| crystal | space group | system | experiment | functional | remark | result |
|---|---|---|---|---|---|---|
| Sc4Ni3Rh | Pmmm | - | - | r²SCAN | - | hull distance 8 meV atom⁻¹; cohesive energy per atom 5.05 eV per atom; DOS at EF 0.61 per eV per atom; unenhanced Sommerfeld coefficient γ 11.44 mJ/(mol K²); ρ_calc 6.00 g/cm³ |
| BaMnF4 | Cmc21 | - | - | r2SCAN+U | - | heat capacity at constant volume (50 K) 36.6 J/(mol K); heat capacity at constant volume (100 K) 80.4 J/(mol K); heat capacity at constant volume (200 K) 121.2 J/(mol K); heat capacity at constant volume (298 K) 135.0 J/(mol K); heat capacity at constant volume (600 K) 145.8 J/(mol K); heat capacity at constant volume (1000 K) 148.2 J/(mol K) |
| F₆Mn₃O₂ | Pc | - | - | r2SCAN+U | - | hull distance 63 meV atom⁻¹; DOS at EF 0.017 per eV per atom; unenhanced Sommerfeld coefficient γ 0.4 mJ/(mol K²); ρ_calc 4.13 g/cm³ |
| intermetallic Mg₈RuSn₂ | Immm | - | - | r²SCAN | - | hull distance 64 meV atom⁻¹; cohesive energy per atom 2.52 eV per atom; DOS at EF 0.26 per eV per atom; unenhanced Sommerfeld coefficient γ 6.6 mJ/(mol K²); ρ_calc 3.79 g/cm³; DFT+SOC formation energy -0.110 eV per atom |
| LaAuO₃ (lanthanum gold oxide) | Pbcm | - | - | r²SCAN | - | heat capacity at constant volume (50 K) 23.0 J/(mol K); heat capacity at constant volume (100 K) 50.0 J/(mol K); heat capacity at constant volume (200 K) 83.5 J/(mol K); heat capacity at constant volume (298 K) 100.5 J/(mol K); heat capacity at constant volume (600 K) 117.5 J/(mol K); heat capacity at constant volume (1000 K) 122.0 J/(mol K) |
| RhSn | P213 | at 4.5 GPa | - | PBEsol+DMFT | - | Sommerfeld parameter γ 1.336 mJ/(mol K²) |
| LaMg₂H₇ (lanthanum magnesium hydride) | P4₁2₁2 | - | - | r²SCAN | - | heat capacity at constant volume (50 K) 17 J/(mol K); heat capacity at constant volume (100 K) 44 J/(mol K); heat capacity at constant volume (200 K) 79 J/(mol K); heat capacity at constant volume (298 K) 113 J/(mol K); heat capacity at constant volume (600 K) 188 J/(mol K); heat capacity at constant volume (1000 K) 223 J/(mol K) |
| intermetallic V₈Ga₄₁ | R3̄ | - | density = 6.49 g/cm³ (single crystal) | r²SCAN | - | hull distance 1 meV atom⁻¹; cohesive energy per atom 3.31 eV per atom; DOS at EF 0.26 per eV per atom; unenhanced Sommerfeld coefficient γ 30.4 mJ/(mol K²); ρ_calc 6.64 g/cm³ |
| AsC₄Ti₆ | Cmcm | - | - | r²SCAN | - | hull distance 0.0 meV atom⁻¹; cohesive energy per atom 6.61 eV per atom; DOS at EF 0.22 per eV per atom; unenhanced Sommerfeld coefficient γ 5.6 mJ/(mol K²); ρ_calc 5.21 g/cm³ |
| B₄C₄Ta₇ | Immm | - | - | a learned potential, harmonic, at constant volume, on a structure that the potential relaxed and DFT didn't | - | harmonic heat capacity at 298 K by a learned potential 266 J/(mol K) |
| MgTi₄SnC₂ (magnesium titanium tin carbide) | P6̄m2 | - | - | PBEsol+DMFT | - | Sommerfeld parameter γ 8.792 mJ/(mol K²) |
| CGeTi₂ MAX phase | - | - | Sommerfeld coefficient = 4.8 mJ/(mol K²) (at low temperatures, from the heat capacity) | r2SCAN with the coupling to phonons | - | Sommerfeld constant γ from r2SCAN 5.43 mJ/(mol K²) |
| intermetallic La₄RhAu₃ | Pmm2 | - | - | r²SCAN | - | hull distance 4 meV atom⁻¹; cohesive energy per atom 4.80 eV per atom; DOS at EF 0.70 per eV per atom; unenhanced Sommerfeld coefficient γ 13.12 mJ/(mol K²); ρ_calc 9.68 g/cm³; DFT+SOC formation energy -0.895 eV per atom |
| Al(IO₃)₃ (aluminum iodate) | P6₃ | - | - | r²SCAN | - | S_vib at 50 K 25 J/(mol K); S_vib at 100 K 78 J/(mol K); S_vib at 200 K 182 J/(mol K); S_vib at 298 K 269 J/(mol K); S_vib at 600 K 459 J/(mol K); S_vib at 1000 K 615 J/(mol K) |
| Ti2PtAl3 | Cmmm | - | - | PBEsol+DMFT | - | Sommerfeld parameter γ 12.984 mJ/(mol K²) |
| C₂Cs₂O₆Rb | C2/m | - | - | r²SCAN | - | hull distance 19 meV atom⁻¹; cohesive energy per atom 4.85 eV per atom; DOS at EF 0.90 per eV per atom; unenhanced Sommerfeld coefficient γ 23.3 mJ/(mol K²); ρ_calc 3.68 g/cm³ |
| HfMnGe (hafnium manganese germanide) | Pnma | - | - | r²SCAN | - | hull distance 9 meV atom⁻¹; cohesive energy per atom 5.11 eV per atom; DOS at EF 0.26 per eV per atom; unenhanced Sommerfeld coefficient γ 1.83 mJ/(mol K²); ρ_calc 10.27 g/cm³; DFT+SOC formation energy -0.623 eV per atom |
| intermetallic VRh₅Al₄ | P4/mmm | - | - | r²SCAN | - | hull distance 19 meV atom⁻¹; cohesive energy per atom 5.63 eV per atom; DOS at EF 0.36 per eV per atom; unenhanced Sommerfeld coefficient γ 8.4 mJ/(mol K²); ρ_calc 8.39 g/cm³ |
| intermetallic Zr₁₁Co₄Ga₉ | Cmmm | - | - | r²SCAN | - | hull distance 71 meV atom⁻¹; cohesive energy per atom 5.00 eV per atom; DOS at EF 0.42 per eV per atom; unenhanced Sommerfeld coefficient γ 24.0 mJ/(mol K²); ρ_calc 7.37 g/cm³ |
| intermetallic Ag₇Al | P4/mmm | - | - | r²SCAN | - | hull distance 25 meV atom⁻¹; cohesive energy per atom 2.97 eV per atom; DOS at EF 0.27 per eV per atom; unenhanced Sommerfeld coefficient γ 5.20 mJ/(mol K²); ρ_calc 9.56 g/cm³ |
| intermetallic Ba₈PdAu₂Zn | P2/m | - | - | r²SCAN | - | hull distance 40 meV atom⁻¹; cohesive energy per atom 2.80 eV per atom; DOS at EF 0.73 per eV per atom; unenhanced Sommerfeld coefficient γ 20.5 mJ/(mol K²); ρ_calc 4.68 g/cm³; DFT+SOC formation energy -0.400 eV per atom |
| intermetallic PtCu₂Sn₈ | C2/m | - | - | r²SCAN | - | hull distance 123 meV atom⁻¹; cohesive energy per atom 3.59 eV per atom; DOS at EF 0.31 per eV per atom; unenhanced Sommerfeld coefficient γ 7.9 mJ/(mol K²); ρ_calc 7.91 g/cm³; DFT+SOC formation energy 0.010 eV per atom |
| intermetallic TbAu₃Al₇ | R3̄c | - | - | r²SCAN | 4f levels left out | hull distance 0.0 meV atom⁻¹; DOS at EF 0.18 per eV per atom; unenhanced Sommerfeld coefficient γ 4.6 mJ/(mol K²); ρ_calc 7.94 g/cm³; DFT+SOC formation energy -0.570 eV per atom |
| Y₂BiIrO₈ (yttrium bismuth iridium oxide) | Cmmm | - | - | r²SCAN | - | S_vib at 50 K 18 J/(mol K); S_vib at 100 K 66 J/(mol K); S_vib at 200 K 167 J/(mol K); S_vib at 298 K 252 J/(mol K); S_vib at 600 K 434 J/(mol K); S_vib at 1000 K 581 J/(mol K) |
| Ce (cerium) | Cmcm | - | Ce (Fm-3m): cohesive energy = 4.38 eV per atom (heat of atomization), Sommerfeld coefficient = 12.8 mJ/(mol K²); Ce (γ, fcc, Fm-3m): density = 6.77 g/cm³ | r²SCAN | - | hull distance 26 meV atom⁻¹; cohesive energy per atom 3.95 eV per atom; DOS at EF 2.09 per eV per atom; unenhanced Sommerfeld coefficient γ 4.92 mJ/(mol K²); ρ_calc 9.17 g/cm³ |
| ordered Hg₀.₅Cd₀.₅S | R3m | - | - | r2SCAN+rVV10 | - | heat capacity at constant volume (50 K) 20.0 J/(mol K); heat capacity at constant volume (100 K) 31.8 J/(mol K); heat capacity at constant volume (200 K) 43.2 J/(mol K); heat capacity at constant volume (298 K) 46.6 J/(mol K); heat capacity at constant volume (600 K) 49.0 J/(mol K); heat capacity at constant volume (1000 K) 49.6 J/(mol K) |
| intermetallic TaCr₄Al | F4̄3m | - | - | r²SCAN | - | hull distance 192 meV atom⁻¹; cohesive energy per atom 4.18 eV per atom; DOS at EF 0.41 per eV per atom; unenhanced Sommerfeld coefficient γ 5.82 mJ/(mol K²); ρ_calc 8.81 g/cm³; DFT+SOC formation energy 0.068 eV per atom |
| Sc5Co2Pt | I4/mcm | - | - | r²SCAN | - | hull distance 48 meV atom⁻¹; cohesive energy per atom 4.90 eV per atom; DOS at EF 0.74 per eV per atom; unenhanced Sommerfeld coefficient γ 13.92 mJ/(mol K²); ρ_calc 5.99 g/cm³; DFT+SOC formation energy -0.493 eV per atom |
| bulk Pd₂In₃ | - | - | - | r²SCAN | - | relative volume of formation -8.15 %; heat of formation (ΔH_form) -270.75 kJ/mol; energy above the convex hull of competing phases -20.70 kJ/mol; Young modulus 116.700 GPa; K 106.0 GPa; G 44.3 GPa |
| L10 PdPt | P4/mmm | - | - | r²SCAN | - | hull distance 8 meV atom⁻¹; cohesive energy per atom 4.92 eV per atom; DOS at EF 1.62 per eV per atom; unenhanced Sommerfeld coefficient γ 7.64 mJ/(mol K²); ρ_calc 16.61 g/cm³; DFT+SOC formation energy -0.040 eV per atom |
| Ni9InGe2 | P4/mmm | - | - | r²SCAN | - | hull distance 29 meV atom⁻¹; cohesive energy per atom 4.51 eV per atom; DOS at EF 0.69 per eV per atom; unenhanced Sommerfeld coefficient γ 19.6 mJ/(mol K²); ρ_calc 9.44 g/cm³ |
| intermetallic V₃FeIr₆ | P2₁/m | - | - | r²SCAN | - | hull distance 51 meV atom⁻¹; cohesive energy per atom 6.61 eV per atom; DOS at EF 0.56 per eV per atom; unenhanced Sommerfeld coefficient γ 13.2 mJ/(mol K²); ρ_calc 16.56 g/cm³; DFT+SOC formation energy -0.468 eV per atom |